{"formula": "ZrVZn", "sg": "P4/nmm, #129", "case": "P = 2.5 GPa", "xc": "DFT (PBEsol)", "density of electronic states g(E) within roughly 0.2 eV on either side of the Fermi level [states/eV per atom]": 0.941}
{"formula": "ScGa3Se2Te4", "sg": "R3m, #160", "xc": "rVV10", "density of electronic states g(E) within roughly 0.2 eV on either side of the Fermi level [states/eV per atom]": 0.516}
{"formula": "(111)-oriented Sr2Ca6Ir surface", "sg": "Fm-3m, #225", "case": "film thickness 6.5 Å", "xc": "HSE06 hybrid DFT", "remark": "doubtful", "density of electronic states g(E) within roughly 0.2 eV on either side of the Fermi level [states/eV per atom]": 0.678}
{"formula": "Cd2Sn2STe3", "sg": "Pmmm, #47", "xc": "AM05", "density of electronic states g(E) within roughly 0.2 eV on either side of the Fermi level [states/eV per atom]": 0.224}
{"formula": "ScZrPSe", "sg": "R3m", "case": "(11-20) surface, 7.3 Å film", "xc": "r2SCAN meta-GGA", "density of electronic states g(E) within roughly 0.2 eV on either side of the Fermi level [states/eV per atom]": 0.570}
{"formula": "Ta2NbRu", "sg": "P4/mmm, #123", "case": "under biaxial strain of -2.25% in the (100) plane, other dimensions fixed", "xc": "HSE06 hybrid DFT", "density of electronic states g(E) within roughly 0.2 eV on either side of the Fermi level [states/eV per atom]": 0.370, "average electron speed at the Fermi level [10⁵ m/s]": 7.072, "strain energy per atom [meV/atom]": 30.11, "mean in-plane stress (negative in compression) [GPa]": -13.82}
{"formula": "TiWN", "sg": "Imma, #74", "xc": "optB88-vdW", "density of electronic states g(E) within roughly 0.2 eV on either side of the Fermi level [states/eV per atom]": 0.516}
{"formula": "1T-NbSe2", "sg": "P-3m1", "case": "-1.2% uniaxial strain along [11-20]", "xc": "optB88-vdW", "density of electronic states g(E) within roughly 0.2 eV on either side of the Fermi level [states/eV per atom]": 0.619, "average electron speed at the Fermi level [10⁵ m/s]": 4.433, "strain energy per atom [meV/atom]": 1.006, "stress along the uniaxial loading direction (positive for tension) [GPa]": -1.382}
{"formula": "Al3Ni2", "sg": "Immm, #71", "xc": "HSE06 hybrid DFT", "remark": "doubtful: it relaxed to a cell whose proportions differ from the given one's by over 8%", "density of electronic states g(E) within roughly 0.2 eV on either side of the Fermi level [states/eV per atom]": 0.304}
{"formula": "Y4PdAu2Zn", "sg": "R-3m, #166", "case": "+1% uniaxial strain parallel to [11-20]", "xc": "HSE06 hybrid DFT", "density of electronic states g(E) within roughly 0.2 eV on either side of the Fermi level [states/eV per atom]": 0.442}
{"formula": "Pt5Pd3", "sg": "R-3m, #166", "xc": "r2SCAN+D3(BJ)", "density of electronic states g(E) within roughly 0.2 eV on either side of the Fermi level [states/eV per atom]": 1.695}
{"formula": "UAu2", "sg": "Cmcm, #63", "xc": "r2SCAN meta-GGA", "density of electronic states g(E) within roughly 0.2 eV on either side of the Fermi level [states/eV per atom]": 1.056, "spin polarization ratio near the Fermi energy [%]": 47.03, "maximum local spin moment [Bohr magnetons]": 2.622, "lab value": "UAu2 (P6/mmm): ordered moment = 1 μB (for U, 2 K, magnetometry and neutron diffraction)"}
{"formula": "Lu3HfPd4", "sg": "Cm, #8", "case": "-0.8% uniaxial strain parallel to [001]", "xc": "vdW-DF-cx", "density of electronic states g(E) within roughly 0.2 eV on either side of the Fermi level [states/eV per atom]": 0.557}
{"formula": "Ti4Ir2Si3Ge", "sg": "Amm2, #38", "xc": "r2SCAN meta-GGA", "density of electronic states g(E) within roughly 0.2 eV on either side of the Fermi level [states/eV per atom]": 0.484}
{"formula": "PdNi2InSb", "sg": "P3m1, #156", "xc": "HSE06 hybrid DFT", "density of electronic states g(E) within roughly 0.2 eV on either side of the Fermi level [states/eV per atom]": 0.380, "VRH shear modulus G [GPa]": 44.31, "Young's modulus (Voigt–Reuss–Hill average) [GPa]": 119.6, "C11 [GPa]": 201.0, "C12 [GPa]": 137.6, "C13 [GPa]": 78.80}
{"formula": "ScAg5", "sg": "P-62m, #189", "xc": "DFT (PBEsol)", "density of electronic states g(E) within roughly 0.2 eV on either side of the Fermi level [states/eV per atom]": 0.518, "VRH shear modulus G [GPa]": 35.51, "Young's modulus (Voigt–Reuss–Hill average) [GPa]": 96.21, "C11 [GPa]": 168.4, "C12 [GPa]": 98.54, "C13 [GPa]": 68.42}
{"formula": "ZrTi3C4", "sg": "Pm-3m", "xc": "optB88-vdW", "density of electronic states g(E) within roughly 0.2 eV on either side of the Fermi level [states/eV per atom]": 0.141}
{"formula": "TiMoGe2Si2", "sg": "Amm2, #38", "case": "-2% uniaxial strain parallel to [001]", "xc": "SOGGA", "density of electronic states g(E) within roughly 0.2 eV on either side of the Fermi level [states/eV per atom]": 0.409, "strain energy per atom [meV/atom]": 6.357, "stress along the uniaxial loading direction (positive for tension) [GPa]": -7.120}
{"formula": "Sn4AlC2Se", "sg": "P-6m2", "xc": "r2SCAN meta-GGA", "density of electronic states g(E) within roughly 0.2 eV on either side of the Fermi level [states/eV per atom]": 0.291}
{"formula": "(100)-oriented Ta8Nb3 surface", "sg": "C2/m, #12", "case": "film thickness 7.7 Å", "xc": "DFT (PBEsol)", "density of electronic states g(E) within roughly 0.2 eV on either side of the Fermi level [states/eV per atom]": 1.198}
{"formula": "Ag9Cu", "sg": "P4/m, #83", "case": "(100) biaxial strain, ε = +1.5%", "xc": "AM05", "density of electronic states g(E) within roughly 0.2 eV on either side of the Fermi level [states/eV per atom]": 0.265}
{"formula": "Y2NiPdGa", "sg": "Imm2, #44", "xc": "DFT (PBEsol)", "density of electronic states g(E) within roughly 0.2 eV on either side of the Fermi level [states/eV per atom]": 0.684}
{"formula": "YGaI", "sg": "P-3m1, #164", "xc": "optB88-vdW", "density of electronic states g(E) within roughly 0.2 eV on either side of the Fermi level [states/eV per atom]": 0.163}
{"formula": "RuPtRhAl", "sg": "F-43m, #216", "xc": "WC", "remark": "doubtful: the average over energy may be far from the value at the Fermi level itself, and can even change the other way", "density of electronic states g(E) within roughly 0.2 eV on either side of the Fermi level [states/eV per atom]": 1.438}
{"formula": "Ti2Au2C", "sg": "R-3m", "xc": "DFT (PBEsol)", "density of electronic states g(E) within roughly 0.2 eV on either side of the Fermi level [states/eV per atom]": 0.469, "VRH shear modulus G [GPa]": 66.81, "Young's modulus (Voigt–Reuss–Hill average) [GPa]": 177.1, "C11 [GPa]": 251.3, "C12 [GPa]": 114.2, "C13 [GPa]": 126.0}
{"formula": "MoPd4", "sg": "I4/m, #87", "case": "(001) biaxial strain, ε = +3%", "xc": "LDA (VWN)", "density of electronic states g(E) within roughly 0.2 eV on either side of the Fermi level [states/eV per atom]": 0.805}
{"formula": "Al2B3N4As", "sg": "Imm2, #44", "case": "keeping the Al2B3N4P lattice", "xc": "DFT (PBEsol)", "density of electronic states g(E) within roughly 0.2 eV on either side of the Fermi level [states/eV per atom]": 0.045}
{"formula": "W3NbC4", "sg": "Amm2, #38", "xc": "DFT (PBEsol)", "density of electronic states g(E) within roughly 0.2 eV on either side of the Fermi level [states/eV per atom]": 0.394, "VRH shear modulus G [GPa]": 238.4, "Young's modulus (Voigt–Reuss–Hill average) [GPa]": 589.8, "VRH Poisson's ratio": 0.237, "polycrystalline longitudinal sound velocity [km s⁻¹]": 7.116, "shear sound speed (polycrystalline) [km s⁻¹]": 4.178}
{"formula": "Ir2ZnAl", "sg": "P4/mmm, #123", "xc": "DFT (PBEsol)", "density of electronic states g(E) within roughly 0.2 eV on either side of the Fermi level [states/eV per atom]": 0.245, "average electron speed at the Fermi level [10⁵ m/s]": 8.849, "VRH shear modulus G [GPa]": 118.6, "Young's modulus (Voigt–Reuss–Hill average) [GPa]": 305.9, "C11 [GPa]": 373.1, "C12 [GPa]": 177.7}
{"formula": "SnWS2Se2", "sg": "P-3m1, #164", "xc": "rev-vdW-DF2+SOC", "density of electronic states g(E) within roughly 0.2 eV on either side of the Fermi level [states/eV per atom]": 0.271}
{"formula": "Pd2B", "sg": "Pnnm, #58", "case": "-2.4% uniaxial strain parallel to [010]", "xc": "DFT (PBEsol)", "density of electronic states g(E) within roughly 0.2 eV on either side of the Fermi level [states/eV per atom]": 0.273, "strain energy per atom [meV/atom]": 1.851, "stress along the uniaxial loading direction (positive for tension) [GPa]": -1.798}
{"formula": "InAl3N3Sb", "sg": "P3m1, #156", "xc": "HSE06 hybrid DFT", "density of electronic states g(E) within roughly 0.2 eV on either side of the Fermi level [states/eV per atom]": 0.117}